Calculated properties

r²SCAN run on samarium iridium silicide SmIrSi₃ [#107] finished: spectral reflectance R(λ) at 450 nm = 52 %, spectral reflectance R(λ) at 550 nm = 53 %, spectral reflectance R(λ) at 633 nm = 56 %, spectral reflectance R(λ) at 650 nm = 56 %
r²SCAN run on Mo-Ni-Rh compound Mo₃NiRh₄ [#139] finished: real part of the dielectric function at 633 nm = -3.8, absorptive part ε2 of the complex permittivity for 633 nm light = 44
vdW-DF-cx run on Cs2SnI6 [Fm-3m] finished: lattice parameter along the a axis = 11.556 Å [experiment: a = 11.534 Å (10 K, time-of-flight neutron powder diffraction)]
r²SCAN run on Nb-Co-Ga compound Nb₅CoGa₂ [#140], (111) surface plane finished: surface formation energy = 2.42 J m-2
r²SCAN run on Sc-Mg-Al compound Sc₄Mg₃Al [#123] finished: G = 32.6 GPa, elastic modulus = 82.1 GPa, Poisson's coefficient ν = 0.26, ρ_calc = 2.62 g cm⁻³, bulk modulus B = 57.0 GPa, universal anisotropy factor AU = 5.5
r2SCAN with HSE06 band edges run on α-neodymium metaborate, beryllium replacing boron (BeB), crystallographic site 4e, x/a = 0, y/b = 0.78, z/c = 0.25 (remark: further charges may be stable) finished: PL FWHM (300 K, electron capture, initial charge 0) = 0.84 eV
r²SCAN run on interface between LaPb₃ and Si (111) finished: interfacial energy γ = 0.47 J m-2
r²SCAN run on rock-salt ZrN [Fm-3m] finished: elastic tensor component C11 = 555 GPa, elastic tensor component C12 = 119 GPa, elastic tensor component C44 = 125 GPa [experiment: C11 = 471 GPa (295 K, neutron scattering), C12 = 88 GPa (295 K, neutron scattering), C44 = 138 GPa (rock salt)]
r2SCAN+rVV10 run on SrMoO₄ (112) (I4₁/a)/Rb₂PtS₂ (001) (Immm) interface finished: W_sep = 0.34 J m-2, smallest cross-interface atomic separation = 2.92 Å, interfacial dipole = 1.78 eV
r2SCAN shifted to the HSE06 gap run on sodium magnesium ruthenium oxide Na₃Mg₂RuO₆ [#12] finished: optical absorption edge at 1 μm⁻¹ (direct transitions only) = 3.01 eV, calculated onset energy in excess of the band gap Eg = 0.11 eV, optical absorption edge at 10 μm⁻¹ (direct transitions only) = 3.22 eV, direct optical absorption coefficient α at λ = 589 nm = 0.00 per μm, ideal solar cell efficiency η (thickness L = 0.5 μm, direct absorption) = 4.0 %
r2SCAN+U run on nickel(II) nitrate (Ni(NO₃)₂) [#148] finished: elastic tensor component C11 = 84.1 GPa, elastic tensor component C12 = 31.5 GPa, elastic tensor component C13 = 30.4 GPa, elastic tensor component C33 = 111 GPa, elastic tensor component C44 = 18.5 GPa, elastic tensor component C14 = -6.1 GPa
r2SCAN+rVV10 and r2SCAN run on Be₂(BO₃)(OH)·H₂O [#1] (remark: signs depend on the cell's orientation) finished: piezoelectric charge constant (d31) = 0.1 pC/N, piezoelectric charge constant (d32) = 0.4 pC/N, piezoelectric charge constant (d33) = 1.7 pC/N, piezoelectric charge constant (d34) = 7.1 pC/N, piezoelectric charge constant (d35) = 0.3 pC/N, piezoelectric charge constant (d36) = -0.2 pC/N
r2SCAN+rVV10 with HSE06 band edges run on In₂Se₃ [No. 44], substitutional Dy on the In site (remark: 4f levels left out) finished: (0/+) CTL above the VBM = 0.12 eV, (0/+) CTL below the CBM = 1.02 eV
r²SCAN run on La2CoRu2 [Immm] finished: G = 10.9 GPa, elastic modulus = 31.6 GPa, Poisson's coefficient ν = 0.44, ρ_calc = 8.50 g cm⁻³, bulk modulus B = 94.7 GPa, universal anisotropy factor AU = 7.9
r²SCAN run on CuCo4GaS8 [F-43m] finished: maximum thickness-shear electromechanical coupling coefficient k² = 0.1 %, thin-film piezo coefficient e31f (max.) = 0.08 C m⁻², maximum piezoelectric energy-harvesting figure of merit (FOM) = 0.06 GPa
r2SCAN with HSE06 band edges run on crystalline Zr₃AlC₄ gate on amorphous HfSiO₄, with 7 interfacial O atoms per nm² (remark: a learned potential made the glass; doubtful) finished: p-SBH = 4.713 eV
r²SCAN run on Fe3Ir [Fm-3m] finished: magnetic moment per atom = 2.40 μB per atom
r²SCAN run on Ta-Nb-Ru compound Ta₄NbRu₃ [#123] finished: unscreened Drude plasma energy = 4.05 eV, minimum principal-axis bare plasma energy ħω_p,min = 3.96 eV, lowest plasmon energy ħω_pl = 15.75 eV, solar absorptance αs (opaque) = 39 %, luminous transmittance T_lum for a 10 nm thin film = 11 %, energy width ΔE of the hyperbolic window = 0.00 eV
r2SCAN+rVV10 run on Fd-3m ScNi2(110) on Pm-3m SrTiO3(110) finished: smallest cross-interface atomic separation = 1.94 Å, interfacial dipole = 0.16 eV
r²SCAN run on lutetium cadmium sulfide Lu₂CdS₄ [#227], neutral cadmium vacancy (VCd), at the Cd-rich extreme finished: formation enthalpy = 4.30 eV
HSE06 + spin-orbit coupling run on Tl2CdSnTe4 [I-42m] finished: thermopower S (undoped, T = 600 K) = -167 μV K⁻¹, thermopower S (undoped, T = 900 K) = -123 μV K⁻¹
r2SCAN+rVV10 run on CdSnSb2 [I-42d] (remark: may be too low, without LO-TO splitting) finished: frequency of the highest phonon mode = 185 cm-1
r2SCAN+rVV10 run on C4H8Cl3MnN [Cmc21] finished: mean Bader charge on nitrogen atoms = -1.06 e, mean Bader charge on hydrogen atoms = 0.19 e, mean Bader charge on manganese atoms = 1.41 e, mean Bader charge on carbon atoms = 0.09 e, mean Bader charge on chlorine atoms = -0.75 e
r2SCAN + spin-orbit coupling run on YInSeS [#187] (remark: The undoped crystal's own electrons and holes change the coefficient by 10 μV/K or more up to 10¹⁸ per cm³ at 900 K, and the second set's often at heavier doping and lower temperature too. Those values hang on the gap, and on giving electrons and holes the same relaxation time. r2SCAN usually makes a gap too narrow. HSE06 gives these bands a gap of 1.16 eV) finished: undoped electrical conductivity over relaxation time at 600 K = 0.00055 ×10¹⁸ per Ω m s, undoped electrical conductivity over relaxation time at 900 K = 0.021 ×10¹⁸ per Ω m s
r²SCAN run on Ta4MoC4 [P3m1] finished: E_f = -0.59 eV per atom
r²SCAN run on barium indium oxide Ba₃In₂O₆ [#139] finished: average self-force constant of Ba = 97 N/m, average self-force constant of In = 283 N/m, average self-force constant of O = 124 N/m
r²SCAN run on Ti-Au-Al compound TiAuAl [#216], (110) surface plane, 10.7 Å slab finished: surface formation energy = 1.96 J m-2
r2SCAN+rVV10 run on Y2TeSeS [C2/m] finished: E_f = -2.00 eV per atom
r²SCAN run on calcium nickel tin arsenide Ca₂Ni₄SnAs₃ [#115] finished: elastic tensor component C11 = 154 GPa, elastic tensor component C12 = 63.7 GPa, elastic tensor component C13 = 87.7 GPa, elastic tensor component C33 = 158 GPa, elastic tensor component C44 = 42.4 GPa, elastic tensor component C66 = 39.0 GPa
r2SCAN+SOC run on AgGaSiSe₄ [#82] finished: atomic volume = 24.8 Å³/atom
r2SCAN+rVV10 run on Ba₄As₂S [#122] finished: absolute value of eQV_zz/h at the arsenic nucleus = 30.0 MHz, highest ν_NQR(As) = 16.3 MHz, main component Vzz of the EFG tensor at S = 1.90 ×10²¹ V/m², S quadrupolar asymmetry parameter ηQ = 0.00, absolute value of eQV_zz/h at the sulfur nucleus = 3.19 MHz, highest ν_NQR(S) = 1.59 MHz
PBEsol+DMFT at 600 K with a fixed double counting, paramagnetic run on manganese hafnium nitride MnHfN [#11], double counting: fixed, bands: pbesol, kelvin: 600 finished: DMFT-calculated electronic gap of the paramagnet = 0.0 eV, largest dynamically screened local magnetic moment along a single axis in the paramagnetic phase (DMFT) = 2.79 μ_B, maximum DMFT instantaneous local moment √⟨m_z²⟩ = 3.20 μ_B